We ran HSE06 hybrid DFT on the cesium potassium tungsten fluoride Cs2KWF6 (R-3m) and found that its size of the largest magnetic moment inside any tungsten atomic sphere is 1.50 μ_B.
We ran HSE06 hybrid DFT on NiScPa2S5 (Cmc21) and found that its size of the largest magnetic moment inside any protactinium atomic sphere is 0.88 μ_B.
When the rubidium tin vanadium fluoride RbSn2VF8 (P-1) is calculated with HSE06 hybrid DFT, the size of the largest magnetic moment inside any vanadium atomic sphere is 1.52 μ_B.
In experiments on CuV2O6 (triclinic, P-1), the ordered moment is 0.7 μB (for Cu, 0 K, powder neutron diffraction with NMR extrapolation). When the copper vanadium oxide CuV2O6 (C2/c) is calculated with HSE06 hybrid DFT, the size of the largest magnetic moment inside any copper atomic sphere is 0.76 μ_B.
When the cesium rubidium uranium chloride CsRbUCl6 (P-31c) is calculated with HSE06 hybrid DFT, the size of the largest magnetic moment inside any uranium atomic sphere is 1.88 μ_B.
When RuHBr4 (C2/c) is calculated with HSE06 hybrid DFT, the size of the largest magnetic moment inside any ruthenium atomic sphere is 0.77 μ_B.
We ran HSE06 hybrid DFT on CeSbOSe2 (P21/m) and found that its size of the largest magnetic moment inside any cerium atomic sphere is 0.93 μ_B.
When the rubidium copper mercury fluoride Rb3Cu2HgF9 (P-3m1) is calculated with HSE06 hybrid DFT, the size of the largest magnetic moment inside any copper atomic sphere is 0.85 μ_B.
We ran HSE06 hybrid DFT on YCu3Pd4O12 (Im-3) and found that its size of the largest magnetic moment inside any copper atomic sphere is 0.70 μ_B and its size of the largest magnetic moment inside any palladium atomic sphere is 0.23 μ_B.
We ran HSE06 hybrid DFT on VSi2O6 (C2/c) and found that its size of the largest magnetic moment inside any vanadium atomic sphere is 0.77 μ_B.
When the zinc nickel cobalt fluoride ZnNiCoF6 (P-31c) is calculated with HSE06 hybrid DFT, the size of the largest magnetic moment inside any cobalt atomic sphere is 2.65 μ_B and the size of the largest magnetic moment inside any nickel atomic sphere is 1.77 μ_B.
We ran HSE06 hybrid DFT on the sodium cadmium uranium chloride Na2CdUCl8 (P2/m) and found that its size of the largest magnetic moment inside any uranium atomic sphere is 1.87 μ_B.
When the barium lanthanum manganese oxide BaLa3Mn4O12 (Im-3m) is calculated with HSE06 hybrid DFT, the size of the largest magnetic moment inside any manganese atomic sphere is 3.32 μ_B.
When the thallium manganese bromide Tl2Mn2Br7 (P-1) is calculated with HSE06 hybrid DFT, the size of the largest magnetic moment inside any manganese atomic sphere is 4.45 μ_B, the size of the largest magnetic moment inside any thallium atomic sphere is 0.20 μ_B and the size of the largest magnetic moment inside any bromine atomic sphere is 0.14 μ_B.
When the thallium nickel rhodium fluoride Tl2NiRh3F12 (R-3m) is calculated with HSE06 hybrid DFT, the size of the largest magnetic moment inside any nickel atomic sphere is 1.75 μ_B and the size of the largest magnetic moment inside any rhodium atomic sphere is 0.25 μ_B.
We ran HSE06 hybrid DFT on the strontium lanthanum nitride SrLa4N5 (Immm) and found that its size of the largest magnetic moment inside any nitrogen atomic sphere is 0.54 μ_B.